1. strontium calcium ruthenium oxide (Sr$_{3}$Ca$_{3}$Ru$_{4}$O$_{14}$) (#1): r2SCAN mean Bader basin volume (Sr) 15.4 Å³, mean Bader basin volume (Ca) 12.1 Å³, mean Bader basin volume (Ru) 10.4 Å³, mean Bader basin volume (O) 12.7 Å³
2. TiGa2 (I41/amd): r2SCAN unscreened plasma energy of free electrons 3.52 eV, least unscreened plasma energy over polarisations 2.93 eV, lowest plasmon 15.41 eV, sunlight absorbed by an opaque piece 44 %, daylight through a 10 nm film 22 %, width of hyperbolic range 0.00 eV
3. sodium chromium tin bromide (Na$_{2}$CrSnBr$_{6}$) (#1): r2SCAN+U+rVV10 band centre from the valence band top (filled shells, Br 4p) -3.04 eV
4. La$_{4}$YSc intermetallic (#65): r2SCAN electrons per atom (filled shells, Sc 3d) 1.6, band centre from the Fermi level (filled shells, Sc 3d) -0.71 eV
5. calcium titanium tin oxide (Ca$_{7}$Ti$_{8}$SnO$_{24}$) (#119): DD-r2SCANH with spin-orbit coupling calculated band gap 3.03 eV
6. lithia (#136), biaxially strained by +3% in the (001) plane: rigid-ion Morse (force field) energy relative to the unstrained cell 5.999 meV/atom, mean in-plane stress, positive in tension 3.180 GPa
7. gold gallium chloride (AuGaCl$_{5}$) (#15): r2SCAN+rVV10 formation energy -0.93 eV/atom
8. silver copper chloride (Ag$_{3}$CuCl$_{4}$) (#121): r2SCAN (remark: without LO-TO splitting) highest zone-center phonon 233 cm-1
9. europium germanide (Eu$_{2}$Ge) (#62): r2SCAN elastic constant (C44) 19.7 GPa, elastic constant (C55) 19.9 GPa, elastic constant (C66) 28.3 GPa
10. chromium(II,III) fluoride (#15): r2SCAN+U Curie Weiss temperature -12 K [experiment: Curie-Weiss temperature -95 K (from the magnetic susceptibility)]
11. LaMg$_{3}$ intermetallic (#225), (100) slab, top layer LaMg, then 2 Mg and, on the other side, top layer 2 Mg, then LaMg: r2SCAN mean surface energy 0.92 J/m², mean tensile surface stress averaged over directions 1.3 N/m
12. La$_{2}$Pd$_{2}$Pb intermetallic (#127): r2SCAN quadrupole coupling size (Pd) 206 MHz, highest NQR line (Pd) 61.5 MHz, field gradient Vzz (Pb) 15.7 ×10²¹ V/m², field gradient's asymmetry (Pb) 0.00
13. C$_{11}$H$_{8}$N$_{2}$ (#43): r2SCAN+rVV10 nearest neighbours (C–H) 1.08 Å, nearest neighbours (C–N) 1.16 Å, nearest neighbours (C–C) 1.37 Å
14. calcium gold oxide (CaAu$_{2}$O$_{4}$) (#88): r2SCAN electron density of states mass 3.3 m_e, effective density of conduction states at 300 K 1.5e+20 per cm³, distance to the next conduction band 0.56 eV, hole mass 5.6 m_e, hole density of states mass 15 m_e, effective density of valence states at 300 K 1.5e+21 per cm³
15. scandium molybdenum aluminum carbide (Sc$_{2}$Mo$_{4}$Al$_{3}$C$_{3}$) (#63): r2SCAN (remark: metallic, and in good metals electrons carry most of the heat) bulk over shear modulus 1.67, longitudinal sound speed 7.25 km/s, transverse sound speed 4.18 km/s, mean sound speed 4.64 km/s, Debye temperature 571 K, minimum lattice thermal conductivity 1.5 W/(m K)
16. Sr$_{3}$Al$_{4}$ intermetallic (#63): r2SCAN volume 29.2 Å³/atom
17. Na$_{3}$HBrCl (#11): r2SCAN+rVV10 field gradient Vzz (H) -0.146 ×10²¹ V/m², field gradient's asymmetry (H) 0.85, quadrupole coupling size (H) 0.010 MHz, highest NQR line (H) 0.010 MHz, field gradient Vzz (Br) -1.40 ×10²¹ V/m², field gradient's asymmetry (Br) 0.99
18. praseodymium vanadium oxide (PrVO$_{3}$) (#62), (121) slab: HSE06, as a correction to r2SCAN+rVV10 (remark: 4f levels left out) surface ionisation energy by HSE06 4.97 eV, surface electron affinity by HSE06 at the most stable face 2.31 eV
19. rubidium gallium antimonide (Rb$_{2}$GaSb$_{2}$) (#62): HSE06 calculated least direct gap 1.47 eV, calculated band gap with spin-orbit coupling 1.45 eV, calculated least direct gap with spin-orbit coupling 1.47 eV
20. ScAl3 (R-3m): r2SCAN shear modulus 68.5 GPa, Young's modulus 164 GPa, Poisson ratio 0.20, density 3.05 g/cm³, hydrostatic bulk modulus 90.9 GPa, universal anisotropy index 0.15 [experiment: ScAl3 (L12 ordered cubic, Pm-3m): bulk modulus 91.5 GPa (298 K); ScAl3 (L1_2, Pm-3m): shear modulus 68 GPa (298 K), Poisson's ratio 0.22 (298 K); ScAl3 (Pm-3m): Young's modulus 166 GPa (295 K), density 3.032 g/cm³ (X-ray density)]
21. Ti$_{3}$GaC$_{2}$ MAX phase: r2SCAN volume 12.5 Å³/atom
22. MnNi6Zn2 (Fmmm): r2SCAN quadrupole coupling size (Zn) 3.75 MHz, highest NQR line (Zn) 1.13 MHz
23. rhodium tin boride (Rh$_{6}$Sn$_{5}$B$_{2}$) (#189): r2SCAN formation energy -0.47 eV/atom
24. Sr$_{2}$Au$_{7}$Ga$_{12}$ intermetallic (#147): r2SCAN states at the Fermi level 0.33 per eV per atom